Simulation summary

When tetragonal TmNi2Ge2 in I4/mmm, No. 139 is calculated with r2SCAN, the bulk modulus B0 is 135 GPa.

We ran r2SCAN on tetragonal MgZr4Ag in P4/mmm, No. 123 and found that its bulk modulus B0 is 73 GPa.

When orthorhombic Sr2Rh3Ir2B4 in Fmmm, No. 69 is calculated with r2SCAN, the bulk modulus B0 is 173 GPa.

When tetragonal Ni2Pt2GeSi in P4mm, No. 99 is calculated with r2SCAN, the bulk modulus B0 is 215 GPa.

When YFe4Al in F-43m is calculated with r2SCAN, the bulk modulus B0 is 81 GPa.

We ran r²SCAN+U on orthorhombic Co3O5F in Pmn21, No. 31 and found that its bulk modulus B0 is 194 GPa.

We ran r2SCAN on tetragonal Na4IrO4 in I4/m, No. 87 and found that its bulk modulus B0 is 53 GPa.

When Sr2Bi in I4/mmm is calculated with r2SCAN, the bulk modulus B0 is 27 GPa.

We ran PBEsol on Ta3Nb5Au2 in Amm2 and found that its bulk modulus B0 is 193 GPa.

We ran r2SCAN on orthorhombic PbGe3O8 in Cmmm, No. 65 and found that its bulk modulus B0 is 216 GPa.

We ran PBEsol on tetragonal Ti3O4 in I4/mmm, No. 139 and found that its bulk modulus B0 is 237 GPa.

We ran r2SCAN on Ba6Mg23 in Fm-3m and found that its bulk modulus B0 is 26 GPa.

We ran r²SCAN+rVV10 on tetragonal HgInGaTe4 in I-4, No. 82 and found that its bulk modulus B0 is 32 GPa.

When orthorhombic Co4Rh3Pt in Fmm2, No. 42 is calculated with r2SCAN, the bulk modulus B0 is 243 GPa.

We ran SevenNet-l3i5 (machine-learned potential) on ScYSe3 in P21/m and found that its bulk modulus B0 is 35 GPa.

When monoclinic copper(II) tetrafluoroborate (Cu(BF4)2) in C2/m, No. 12 is calculated with r²SCAN+rVV10, the bulk modulus B0 is 18 GPa.

When rhombohedral Cu2AlGa3O8 in R-3m, No. 166 is calculated with MACE-MPA-0 (machine-learned potential), the bulk modulus B0 is 152 GPa.

We ran r2SCAN on orthorhombic Pd2IrSiTe2 in Pnma, No. 62 and found that its bulk modulus B0 is 117 GPa.

We ran r2SCAN on hexagonal Nb2Mn3Be in P63/mmc, No. 194 and found that its bulk modulus B0 is 99 GPa.

When tetragonal Zr4In3Al in P4/mmm, No. 123 is calculated with r2SCAN, the bulk modulus B0 is 103 GPa.

When orthorhombic Ti4CuN2 in Cmcm, No. 63 is calculated with r2SCAN, the bulk modulus B0 is 205 GPa.

When cubic Nb6IrSn in Pm-3, No. 200 is calculated with r2SCAN, the bulk modulus B0 is 197 GPa.

We ran SevenNet-0 (machine-learned potential) on CdHg5S4Te2 in P3m1 and found that its bulk modulus B0 is 40 GPa.

When cubic DyPdBi in F-43m, No. 216 is calculated with r2SCAN, the bulk modulus B0 is 89 GPa.

When tetragonal TaZr4Zn3 in P4/mmm, No. 123 is calculated with PBEsol, the bulk modulus B0 is 119 GPa.

We ran r2SCAN on monoclinic Sc4BiPSe2 in P2/m, No. 10 and found that its bulk modulus B0 is 81 GPa.

We ran r²SCAN+rVV10 on tetragonal Ag2HgSnS4 in I-4, No. 82 and found that its bulk modulus B0 is 59 GPa.

When orthorhombic Zr3C2 in Fddd, No. 70 is calculated with r2SCAN, the bulk modulus B0 is 162 GPa.

When rhombohedral Cu3InSnSe2 in R-3m, No. 166 is calculated with PBEsol, the bulk modulus B0 is 55 GPa.

We ran r²SCAN+rVV10 on hexagonal Y6MnSb2 in P-62m, No. 189 and found that its bulk modulus B0 is 60 GPa.

We ran r²SCAN+D3 on hexagonal lanthanum oxide in P-3m1, No. 164 and found that its bulk modulus B0 is 125 GPa. In the lab, it shows a bulk modulus of 113 GPa (powder, high-pressure equation of state).

We ran r²SCAN+U+rVV10 on molysite (FeCl3) in R-3 and found that its bulk modulus B0 is 20 GPa.